{"compound": "SmCoGa2", "space_group": "Cmmm", "method": "r²SCAN", "energy above hull [meV/atom]": 67, "states at Fermi level [per eV per atom]": 0.53, "unenhanced Sommerfeld coefficient [mJ/(mol K²)]": 5.00, "density [g/cm³]": 7.80, "net moment without 4f moments [μB per formula unit]": 0.00}
{"compound": "Ba6Sr2Cu7CoO24", "space_group": "Pmm2", "method": "r²SCAN", "energy above hull [meV/atom]": 169, "cohesive energy [eV/atom]": 4.43, "states at Fermi level [per eV per atom]": 0.35, "unenhanced Sommerfeld coefficient [mJ/(mol K²)]": 32.8, "density [g/cm³]": 6.40}
{"compound": "CaPtAuSb2", "space_group": "P21/m", "method": "r²SCAN", "energy above hull [meV/atom]": 110, "cohesive energy [eV/atom]": 3.92, "states at Fermi level [per eV per atom]": 0.26, "unenhanced Sommerfeld coefficient [mJ/(mol K²)]": 3.05, "density [g/cm³]": 9.47, "formation energy with spin-orbit coupling [eV/atom]": -0.653}
{"compound": "Sr2Y3Sn4", "space_group": "P21/c", "method": "r²SCAN", "energy above hull [meV/atom]": 0.0, "cohesive energy [eV/atom]": 4.10, "states at Fermi level [per eV per atom]": 0.24, "unenhanced Sommerfeld coefficient [mJ/(mol K²)]": 5.13, "density [g/cm³]": 5.47, "formation energy with spin-orbit coupling [eV/atom]": -0.876}
{"compound": "wurtzite zinc selenide (ZnSe)", "system": "under 4 GPa", "method": "GGA-PBEsol", "lowest optical phonon at the zone centre (negative if imaginary) [cm⁻¹]": 42.36, "mean linear thermal expansion coefficient at 300 K [10⁻⁶/K]": 4.005, "thermal expansion coefficient across the c axis at 300 K [10⁻⁶/K]": 4.166, "thermal expansion coefficient along the c axis at 300 K [10⁻⁶/K]": 3.683, "mean Grüneisen parameter at 300 K": 0.540, "heat capacity at constant pressure at 300 K [J/(mol K)]": 46.96, "expt.": "ZnSe (F-43m) at ambient pressure: linear thermal expansion coefficient = 7.6 10⁻⁶/K (300 K), Grüneisen parameter = 0.75 (high-temperature value, thermal expansion), heat capacity = 49 J/(mol K) (polycrystal, CVD); ZnSe (cubic, F-43m) at ambient pressure: linear thermal expansion coefficient = 7 10⁻⁶/K; ZnSe (sphalerite, F-43m) at ambient pressure: linear thermal expansion coefficient = 7.2 10⁻⁶/K"}
{"compound": "TaWMo2N4", "space_group": "P-3m1", "system": "at 3 GPa", "method": "PBEsol+DMFT", "electronic heat capacity coefficient γ [mJ/(mol K²)]": 6.992}
{"compound": "Hf4Zr3TiO4", "space_group": "Cm", "method": "PBEsol+DMFT", "electronic heat capacity coefficient γ [mJ/(mol K²)]": 8.12}
{"compound": "a-C0.82H0.18 (mass density 2.378 g cm⁻³)", "method": "r2SCAN+rVV10", "remark": "a learned potential made the glass", "vibrational entropy at 300 K [k_B per atom]": 0.551, "zero-point energy [meV/atom]": 194}
{"compound": "cotunnite-type calcium hydride (CaH2)", "method": "r²SCAN", "lowest optical phonon at the zone centre (negative if imaginary) [cm⁻¹]": 121.4, "mean linear thermal expansion coefficient at 300 K [10⁻⁶/K]": 14.73, "mean Grüneisen parameter at 300 K": 1.225, "heat capacity at constant pressure at 300 K [J/(mol K)]": 38.37, "entropy at 298.15 K [J/(mol K)]": 35.10, "expt.": "heat capacity = 41 J/(mol K) (298 K), standard entropy = 41.4 J/(mol K) (298.15 K, assessed standard value)"}
{"compound": "Ca8PbCu7F32", "space_group": "Cmmm", "system": "element: Pb", "method": "a learned potential, harmonic, at constant volume, without any electrons' part, on a structure that the potential relaxed and DFT didn't", "harmonic heat capacity at 298 K by a learned potential [J/(mol K)]": 1027}
{"compound": "Zr5Cu4Zn", "space_group": "P4/mmm", "method": "r²SCAN", "energy above hull [meV/atom]": 44, "cohesive energy [eV/atom]": 4.70, "states at Fermi level [per eV per atom]": 0.60, "unenhanced Sommerfeld coefficient [mJ/(mol K²)]": 14.1, "density [g/cm³]": 7.34}
{"compound": "ScAu4ZnAl2", "space_group": "R-3m", "method": "r²SCAN", "energy above hull [meV/atom]": 86, "cohesive energy [eV/atom]": 3.78, "states at Fermi level [per eV per atom]": 0.38, "unenhanced Sommerfeld coefficient [mJ/(mol K²)]": 7.12, "density [g/cm³]": 11.62, "formation energy with spin-orbit coupling [eV/atom]": -0.502}